Measured properties

Q: What unit cell volume has been measured for Mn6Ni16Si7 (Mg6Cu16Si7-type cubic G-phase, Fm-3m, 116 atoms per cell, 298 K, neutron powder diffraction)?
A: 1386 Å³.

Q: What unit cell volume has been measured for Na3Li3In2F12 (Ia-3d, 160 atoms per cell, diffraction)?
A: 2045 Å³.

Q: What unit cell volume has been measured for C8H6N4OS (P-1, 40 atoms per cell, 293 K, diffraction)?
A: 449.8 Å³.

Q: What unit cell volume has been measured for Tc (hcp, P63/mmc, 2 atoms per cell, 293 K)?
A: 28.6 Å³.

Q: What unit cell volume has been measured for BeTe (zincblende (sphalerite type), F-43m, 8 atoms per cell)?
A: 177.5 Å³.

Q: What unit cell volume has been measured for Gd2TeO6 (P212121, 36 atoms per cell, diffraction)?
A: 490 Å³.

Task: give the experimental result for LuNiGe2 (Immm, 32 atoms per cell, 293 K, diffraction).
Answer: unit cell volume 542.3 Å³

Q: What unit cell volume has been measured for BaZnF4 (Cmc21, 24 atoms per cell, 113 K, diffraction)?
A: 353.3 Å³.

Task: give the experimental result for Nb3Se12I (P4/mnc, 64 atoms per cell, diffraction).
Answer: unit cell volume 1722 Å³

Q: What unit cell volume has been measured for YbCu2Si2 (ThCr2Si2 type, I4/mmm, 10 atoms per cell, powder, 300 K, X-ray diffraction)?
A: 153.7 Å³.

Task: give the experimental result for LaN (Fm-3m, 8 atoms per cell, powder).
Answer: unit cell volume 149.3 Å³

Task: give the experimental result for YS (Fm-3m, 8 atoms per cell).
Answer: unit cell volume 163.3 Å³

Task: give the experimental result for TiMnSn4 (P6222, Z = 3).
Answer: unit cell volume 374.8 Å³

Task: give the experimental result for SrFe2As2 (Fmmm, 20 atoms per cell, diffraction).
Answer: unit cell volume 378.5 Å³

Task: give the experimental result for UTl3 (AuCu3 type, Pm-3m, Z = 1, given as U-U distance).
Answer: unit cell volume 101.8 Å³

Task: give the experimental result for LiGaSi2O6 (P21/c, 40 atoms per cell, 280 K, diffraction).
Answer: unit cell volume 403.9 Å³

Q: What unit cell volume has been measured for NaMnH6C3S3N3O3 (P-3, 40 atoms per cell, diffraction)?
A: 564.3 Å³.

Task: give the experimental result for SiO2 (P3221, 9 atoms per cell, diffraction).
Answer: unit cell volume 113.1 Å³

Task: give the experimental result for CaWO4 (scheelite, I41/a, Z = 4, 620 K, X-ray powder diffraction).
Answer: unit cell volume 316.2 Å³

Task: give the experimental result for N (α, Pa-3, 8 atoms per cell, below -237.6 °C).
Answer: unit cell volume 181.4 Å³

Task: give the experimental result for TbInO3 (P63cm, 30 atoms per cell, 273 K, diffraction).
Answer: unit cell volume 424.2 Å³

Task: give the experimental result for Rb (bcc, Im-3m, 2 atoms per cell, not marked as room temperature, probably low temperature).
Answer: unit cell volume 174.2 Å³

Q: What unit cell volume has been measured for Zn2SnO4 (spinel, Fd-3m, Z = 8)?
A: 649.5 Å³.

Task: give the experimental result for Ga2P3H3O9 (P63/m, 34 atoms per cell, diffraction).
Answer: unit cell volume 392.7 Å³

Q: What unit cell volume has been measured for MgFe2O4 (alloy, Fd-3m, 56 atoms per cell, 298 K, powder XRD with internal Si standard)?
A: 591.8 Å³.

Q: What unit cell volume has been measured for Fe3O4 (inverse spinel, Fd-3m, 56 atoms per cell)?
A: 591.4 Å³.

Task: give the experimental result for C14H14B2N2NiO8S4 (P-1, 45 atoms per cell, 298 K, diffraction).
Answer: unit cell volume 510.7 Å³

Q: What unit cell volume has been measured for Nd3Ga5O12 (garnet, Ia-3d, Z = 8, single crystal, 298 K)?
A: 1957 Å³.

Task: give the experimental result for CsCuCl3 (hexagonal, P6122, 30 atoms per cell).
Answer: unit cell volume 808.1 Å³

Task: give the experimental result for KF (NaCl structure, Fm-3m, 8 atoms per cell, 298 K).
Answer: unit cell volume 152.6 Å³

Q: What unit cell volume has been measured for FeAs (Pnma, Z = 4, 4 K, neutron powder diffraction)?
A: 109.5 Å³.

Task: give the experimental result for Hg3AsS4Cl (P63mc, Z = 2, single crystal, 293 K, single-crystal X-ray diffraction).
Answer: unit cell volume 433.7 Å³